First-principles data

NaUO3 in Pnma was studied in r2SCAN+U, where its phonon contribution to the entropy (T = 50 K) equals 9.0 J/(mol K), its phonon contribution to the entropy (T = 100 K) equals 34.5 J/(mol K), its phonon contribution to the entropy (T = 200 K) equals 85.5 J/(mol K), its phonon contribution to the entropy (T = 298 K) equals 125.0 J/(mol K), its phonon contribution to the entropy (T = 600 K) equals 205.0 J/(mol K) and its phonon contribution to the entropy (T = 1000 K) equals 266.5 J/(mol K). Measurements on it find a standard entropy of 132.84 J/(mol K) (298.15 K, adiabatic calorimetry). Mg<sub>3</sub>Zn<sub>8</sub>Sn in No. 156 was studied in r2SCAN, where its E<sub>hull</sub> equals 56 meV atom⁻¹, its cohesive energy E<sub>c</sub> equals 1.75 eV per atom, its DOS(E<sub>F</sub>) equals 0.24 per eV per atom, its unrenormalized Sommerfeld coefficient γ<sub>0</sub> equals 6.8 mJ/(mol K²), its crystallographic density D<sub>x</sub> equals 5.93 g/cm³ and its formation enthalpy with spin-orbit coupling equals -0.070 eV per atom. Within PBEsol+DMFT, Co<sub>4</sub>Ni in No. 71 is found to have an electronic specific-heat coefficient γ of 68.70 mJ/(mol K²). Sc2HfCu3 in Cmmm was studied in r2SCAN, where its E<sub>hull</sub> equals 34 meV atom⁻¹, its cohesive energy E<sub>c</sub> equals 4.56 eV per atom, its DOS(E<sub>F</sub>) equals 0.76 per eV per atom, its unrenormalized Sommerfeld coefficient γ<sub>0</sub> equals 10.80 mJ/(mol K²), its crystallographic density D<sub>x</sub> equals 7.52 g/cm³ and its formation enthalpy with spin-orbit coupling equals -0.207 eV per atom. CaFe<sub>2</sub>Si<sub>2</sub> in No. 139 (-2% uniaxial strain along [100]) was studied in PBEsol+DMFT, where its electronic specific-heat coefficient γ equals 44.840 mJ/(mol K²). Within r2SCAN, Mg<sub>8</sub>NiPt<sub>2</sub> in No. 12 is found to have an E<sub>hull</sub> of 59 meV atom⁻¹, a cohesive energy E<sub>c</sub> of 3.12 eV per atom, a DOS(E<sub>F</sub>) of 0.36 per eV per atom, an unrenormalized Sommerfeld coefficient γ<sub>0</sub> of 9.2 mJ/(mol K²), a crystallographic density D<sub>x</sub> of 5.37 g/cm³ and a formation enthalpy with spin-orbit coupling of -0.410 eV per atom. Within PBEsol+DMFT, Ti<sub>2</sub>CoAl<sub>3</sub> in No. 166 is found to have an electronic specific-heat coefficient γ of 18.120 mJ/(mol K²). Ag<sub>3</sub>Ga in No. 221 was studied in PET-OMAD-S (machine-learned potential), where its softest optical mode frequency at q = 0 (negative if unstable) equals 90.28 cm^-1, its mean coefficient of linear thermal expansion at T = 300 K equals 24.04 ppm/°C, its Grüneisen parameter at 300 K equals 2.900, its Cp (300 K) equals 103.44 J/(mol K) and its third-law entropy at 298.15 K equals 174.96 J/(mol K). Within PBEsol+DMFT, ZrPdSi in No. 62 is found to have an electronic specific-heat coefficient γ of 0.504 mJ/(mol K²). CrRu<sub>5</sub>Si<sub>4</sub> in No. 123 was studied in PBEsol+DMFT (remark: not the ground state), where its electronic specific-heat coefficient γ equals 29.63 mJ/(mol K²). hexagonal yttrium phosphate (YPO4) was studied in r2SCAN, where its phonon contribution to the entropy (T = 50 K) equals 6.0 J/(mol K), its phonon contribution to the entropy (T = 100 K) equals 25.8 J/(mol K), its phonon contribution to the entropy (T = 200 K) equals 67.8 J/(mol K), its phonon contribution to the entropy (T = 298 K) equals 103.8 J/(mol K), its phonon contribution to the entropy (T = 600 K) equals 184.8 J/(mol K) and its phonon contribution to the entropy (T = 1000 K) equals 254.4 J/(mol K). In experiments on YPO4 (I41/amd), the standard entropy is 93.84 J/(mol K) (298.15 K, experimental value quoted from Gavrichev et al. 2010). Within r2SCAN, FeNp2N3 in Immm is found to have an E<sub>hull</sub> of 32 meV atom⁻¹, a cohesive energy E<sub>c</sub> of 5.88 eV per atom, a DOS(E<sub>F</sub>) of 0.60 per eV per atom, an unrenormalized Sommerfeld coefficient γ<sub>0</sub> of 8.46 mJ/(mol K²), a crystallographic density D<sub>x</sub> of 12.23 g/cm³ and a formation enthalpy with spin-orbit coupling of -1.251 eV per atom. Ga<sub>4</sub>SnS<sub>7</sub> in No. 7 was studied in r2SCAN, where its phonon contribution to the entropy (T = 50 K) equals 46 J/(mol K), its phonon contribution to the entropy (T = 100 K) equals 125 J/(mol K), its phonon contribution to the entropy (T = 200 K) equals 262 J/(mol K), its phonon contribution to the entropy (T = 298 K) equals 362 J/(mol K), its phonon contribution to the entropy (T = 600 K) equals 560 J/(mol K) and its phonon contribution to the entropy (T = 1000 K) equals 710 J/(mol K). Within PBEsol, CuHg<sub>2</sub>InTe<sub>4</sub> in No. 121 is found to have a softest optical mode frequency at q = 0 (negative if unstable) of 31.16 cm^-1, a mean coefficient of linear thermal expansion at T = 300 K of 6.516 ppm/°C, a Grüneisen parameter at 300 K of 0.714, a Cp (300 K) of 195.52 J/(mol K) and a third-law entropy at 298.15 K of 385.60 J/(mol K). CeNi<sub>2</sub>Sn<sub>2</sub> in No. 129 was studied in r2SCAN, where its E<sub>hull</sub> equals 0.0 meV atom⁻¹, its cohesive energy E<sub>c</sub> equals 4.50 eV per atom, its DOS(E<sub>F</sub>) equals 0.65 per eV per atom, its unrenormalized Sommerfeld coefficient γ<sub>0</sub> equals 7.60 mJ/(mol K²), its crystallographic density D<sub>x</sub> equals 8.27 g/cm³ and its formation enthalpy with spin-orbit coupling equals -0.535 eV per atom. As measured, it has a Sommerfeld coefficient of 250 mJ/(mol K²) (CaBe2Ge2 type, heat capacity). Fe2Pt4Cu3 in C2/m was studied in r2SCAN, where its E<sub>hull</sub> equals 43 meV atom⁻¹, its cohesive energy E<sub>c</sub> equals 5.11 eV per atom, its DOS(E<sub>F</sub>) equals 0.40 per eV per atom, its unrenormalized Sommerfeld coefficient γ<sub>0</sub> equals 8.46 mJ/(mol K²), its crystallographic density D<sub>x</sub> equals 14.81 g/cm³ and its formation enthalpy with spin-orbit coupling equals -0.234 eV per atom. Within r2SCAN+U, cobalt(III) oxide (Co2O3) in No. 61 is found to have a constant-volume heat capacity (Cv, 50 K) of 2.5 J/(mol K), a constant-volume heat capacity (Cv, 100 K) of 16.0 J/(mol K), a constant-volume heat capacity (Cv, 200 K) of 53.0 J/(mol K), a constant-volume heat capacity (Cv, 298 K) of 79.5 J/(mol K), a constant-volume heat capacity (Cv, 600 K) of 110.0 J/(mol K) and a constant-volume heat capacity (Cv, 1000 K) of 119.0 J/(mol K). Within r2SCAN+U, BaFe2(PO4)2 in P1 is found to have a phonon contribution to the entropy (T = 50 K) of 20 J/(mol K), a phonon contribution to the entropy (T = 100 K) of 66 J/(mol K), a phonon contribution to the entropy (T = 200 K) of 164 J/(mol K), a phonon contribution to the entropy (T = 298 K) of 244 J/(mol K), a phonon contribution to the entropy (T = 600 K) of 425 J/(mol K) and a phonon contribution to the entropy (T = 1000 K) of 578 J/(mol K). λ-WFe<sub>2</sub> was studied in r2SCAN, where its constant-volume heat capacity (Cv, 50 K) equals 15.0 J/(mol K), its constant-volume heat capacity (Cv, 100 K) equals 39.6 J/(mol K), its constant-volume heat capacity (Cv, 200 K) equals 61.5 J/(mol K), its constant-volume heat capacity (Cv, 298 K) equals 68.1 J/(mol K), its constant-volume heat capacity (Cv, 600 K) equals 73.2 J/(mol K) and its constant-volume heat capacity (Cv, 1000 K) equals 74.1 J/(mol K). RuBi<sub>4</sub>I<sub>2</sub> in No. 87 was studied in r2SCAN+rVV10, where its phonon contribution to the entropy (T = 50 K) equals 88.2 J/(mol K), its phonon contribution to the entropy (T = 100 K) equals 177.8 J/(mol K), its phonon contribution to the entropy (T = 200 K) equals 287.7 J/(mol K), its phonon contribution to the entropy (T = 298 K) equals 354.9 J/(mol K), its phonon contribution to the entropy (T = 600 K) equals 476.0 J/(mol K) and its phonon contribution to the entropy (T = 1000 K) equals 564.9 J/(mol K). Within r2SCAN, GaAl3O6 in R-3 is found to have a phonon contribution to the entropy (T = 50 K) of 2 J/(mol K), a phonon contribution to the entropy (T = 100 K) of 14 J/(mol K), a phonon contribution to the entropy (T = 200 K) of 62 J/(mol K), a phonon contribution to the entropy (T = 298 K) of 117 J/(mol K), a phonon contribution to the entropy (T = 600 K) of 255 J/(mol K) and a phonon contribution to the entropy (T = 1000 K) of 373 J/(mol K). Within PBEsol, Al2PBi in I-42d is found to have a softest optical mode frequency at q = 0 (negative if unstable) of 55.89 cm^-1, a mean coefficient of linear thermal expansion at T = 300 K of 3.176 ppm/°C, a Grüneisen parameter at 300 K of 0.410, a Cp (300 K) of 88.40 J/(mol K) and a third-law entropy at 298.15 K of 121.68 J/(mol K). TiWRe in No. 63 was studied in r2SCAN, where its E<sub>hull</sub> equals 0.0 meV atom⁻¹, its cohesive energy E<sub>c</sub> equals 7.09 eV per atom, its DOS(E<sub>F</sub>) equals 0.39 per eV per atom, its unrenormalized Sommerfeld coefficient γ<sub>0</sub> equals 2.76 mJ/(mol K²), its crystallographic density D<sub>x</sub> equals 15.06 g/cm³ and its formation enthalpy with spin-orbit coupling equals -0.339 eV per atom. Nb<sub>10</sub>C<sub>7</sub> in No. 12 was studied in r2SCAN, where its E<sub>hull</sub> equals 48 meV atom⁻¹, its cohesive energy E<sub>c</sub> equals 7.53 eV per atom, its DOS(E<sub>F</sub>) equals 0.34 per eV per atom, its unrenormalized Sommerfeld coefficient γ<sub>0</sub> equals 13.6 mJ/(mol K²) and its crystallographic density D<sub>x</sub> equals 7.60 g/cm³.